DFT results

In the lab, YMn6Sn6 (P6/mmm) shows an ordered moment of 2.26 μB (single crystal, for Mn, 3 K, saturation magnetization per Mn). At the r2SCAN level, hexagonal YMn6Sn6 (P6/mmm, no. 191) (remark: the magnetic order is undecided) shows a largest atomic moment of 3.74 μB, a magnetisation of 0.95 T, a size of the spin polarisation at Fermi level of 38 % and a lead of parallel spins over the best other order of 2 meV per magnetic atom.
According to r2SCAN+rVV10, InAlS3 (Pnnm) has a theoretical least direct gap of 2.49 eV.
According to r2SCAN, Zr$_3$GeO$_8$ (I$\bar{4}$2m) has a largest coupling of a longitudinal thickness vibration of 6.1 %, a largest longitudinal piezoelectric strain coefficient of 31.6 pC/N, a largest longitudinal piezoelectric stress coefficient of 1.96 C/m², a largest transverse coefficient e31,f of a clamped film of 3.98 C/m², a largest longitudinal piezoelectric voltage coefficient of 104.1 mV m/N and a largest harvesting figure e31,f²/ε of 56.5 GPa.
According to HSE06, CaMgIn2 (Fm-3m) has a density of 4.77 g/cm³.
According to PBEsol, TiMo$_2$ (I4/mmm) has a phonon-limited resistivity at 300 K of 8 μΩ cm.
As measured, FeCr2Se4 (monoclinic, NiAs-related, C2/m) has a density of 5.71 g/cm³ (X-ray). According to r2SCAN, FeCr$_2$Se$_4$ (Fd$\bar{3}$m) has a density of 5.43 g/cm³, an energy above competing phases of 4 meV/atom, a cohesive energy of 3.82 eV/atom and a states at Fermi level of 0.07 per eV per atom.
According to r2SCAN, hexagonal lithium zinc antimonide has an electron effective mass of 0.29 electron masses.
According to r2SCAN, MgZrN$_2$ (P3m1) has a density of 4.69 g/cm³ and a cohesive energy of 5.76 eV/atom.
At the r2SCAN level, Co$_9$Ag$_2$Cu (Pm) (remark: doubtful: it includes the strain energy of another functional's geometry) shows a formation energy of 0.2 eV per atom.
According to r2SCAN+rVV10, Ca$_4$BiBr$_5$ (P2/m) has a density of 3.95 g/cm³ and a cohesive energy of 3.85 eV/atom.
At the r2SCAN level, Sr$_2$PbMoO$_6$ (Cmc2$_1$) shows a volume of 19 Å³ per atom.
At the PBEsol level, Li$_2$CuPb (F$\bar{4}$3m) shows a bulk modulus of 51 GPa.
At the r2SCANh level, beta-sodium gallate shows a formation energy of -2.1 eV per atom.
According to GLLB-SC, Ruddlesden-Popper barium orthostannate (-0.8% uniaxial strain along [001]) has an electron effective mass of 0.45 electron masses.
At the PBE+D3(BJ) level, Ga4TeSeS2 (P3m1) (-3.6% biaxial strain in the (0001) plane, other dimensions held) shows a mean distance to the nearest neighbour of 2.416 Å, a shortest distance from S to its first shell of neighbours of 2.359 Å and a longest distance from S to its first shell of neighbours of 2.362 Å.
At the r2SCAN level, NaLiThN$_2$ (P$\bar{3}$m1) shows a density of 6.67 g/cm³ and a cohesive energy of 4.67 eV/atom.